Simulation summary

Task: estimate the r²SCAN result for the (100) surface of HfFeSi (space group Pnma) (ending in half a plane of Hf over Fe).
Answer: electron work function 3.5 eV

Task: estimate the r2SCAN+U result for orthorhombic lanthanum orthochromite.
Answer: bulk modulus K 185 GPa
In the lab, LaCrO3 (Pnma) shows a bulk modulus of 188 GPa (high-pressure neutron powder diffraction at room temperature).

Task: estimate the r2SCAN+rVV10 with HSE06 band edges result for an I41/a ZrGeO4(001)/Fd-3m Lu2Ti2O7(100) stack.
Answer: valence band step from the substrate to the film 0.157 eV and conduction band step from the substrate to the film 1.71 eV

Task: estimate the r²SCAN result for Ba1 Tl2 (space group P63/mmc, No. 194).
Answer: total DOS at the Fermi energy calculated with SOC 0.09 per eV per atom